Simulation summary

| formula | symmetry | case | theory | remark | result | experimental value |
|---|---|---|---|---|---|---|
| monoclinic Hf5Zr2N2 | C2/m | - | PET-OMat-S (machine-learned potential) | - | bulk modulus 130 GPa | - |
| scheelite SrWO4 | I41/a | - | GW (G0W0 from r²SCAN) | - | calculated largest gap near E_F 6.955 eV; calculated ε(lowest unoccupied) − ε(highest occupied) 6.955 eV | - |
| monoclinic Ga2FeAsS3 | Cm | - | SevenNet-0 (machine-learned potential) | not the ground state | lowest optical-branch frequency at the BZ center (negative for an imaginary mode) 53.79 cm-1 | - |
| (100)-oriented orthorhombic C2H12N6O6S2Zn surface | Fdd2 | outermost layer H, subsurface N (out of NO), 2 H (out of H3N), CNS (out of CNSO), O (out of CNSO), O, H, HN (out of H3N), O (out of NO), H, ZnH2 and NO, from the bulk band edges | r²SCAN+rVV10 | - | E_vac − E_CBM 0.88 eV | - |
| orthorhombic SrTeS3 | P212121 | - | r²SCAN+rVV10 | - | zz component of the Sr electric-field-gradient tensor in its principal axis system 4.24 ×10²¹ V/m²; asymmetry parameter η of the Sr EFG tensor 0.41; Sr NQCC (absolute value) 31.3 MHz; highest-frequency Sr NQR line 5.14 MHz; zz component of the Te electric-field-gradient tensor in its principal axis system -28.5 ×10²¹ V/m²; asymmetry parameter η of the Te EFG tensor 0.05 | - |
| In3GaN4 | Cm | N vacancy, site 2a at 0.43 0 0.1, in equilibrium with the phases into which the crystal would decompose | r²SCAN with HSE06 band edges | further charges may be stable | energy of formation for net charge +1 with the electron chemical potential at the VBM -0.49 eV; energy of formation for net charge 0 with the electron chemical potential at the VBM 0.51 eV | - |
| trigonal K3ScTa2O8 | P-3m1 | - | r2SCAN | - | atomisation energy per atom including spin-orbit effects 6.05 eV/atom | - |
| tetragonal Sr2Pt4AgGe3 | P-4m2 | - | r2SCAN | - | zz component of the Sr electric-field-gradient tensor in its principal axis system 1.83 ×10²¹ V/m²; asymmetry parameter η of the Sr EFG tensor 0.33; Sr NQCC (absolute value) 13.5 MHz; highest-frequency Sr NQR line 2.23 MHz; zz component of the Ag electric-field-gradient tensor in its principal axis system 2.82 ×10²¹ V/m²; asymmetry parameter η of the Ag EFG tensor 0.00 | - |
| orthorhombic Ti3Ga3Al2 | Pmmm | - | r2SCAN | - | stiffness coefficient c44 94.8 GPa; stiffness coefficient c55 84.3 GPa; stiffness coefficient c66 98.7 GPa | - |
| orthorhombic HfZr2IrAu2In3 | Amm2 | - | r2SCAN | - | zz component of the Hf electric-field-gradient tensor in its principal axis system -6.60 ×10²¹ V/m²; Hf NQCC (absolute value) 538 MHz; highest-frequency Hf NQR line 112 MHz; zz component of the Zr electric-field-gradient tensor in its principal axis system -3.03 ×10²¹ V/m² | - |
| L12 MnNi3 | - | [110] axis strained uniaxially by -2% | LDA | - | density of states within about 0.2 eV of the Fermi energy 1.061 states/eV per atom; Fermi-surface average of v_F 2.542 10⁵ m/s; near-E_F spin polarization 2.15 %; maximum atom-resolved spin moment 3.361 μB | unstrained MnNi3 (Pm-3m): ordered moment = 3.5 μB (for Mn, neutron diffraction) |
| cubic MoSnO4 | P213 | under biaxial strain of +3% in the (001) plane, other dimensions fixed | r2SCAN | - | strain-induced change in total energy 3.671 meV/atom; avg. in-plane stress (+ = tension) 1.036 GPa | - |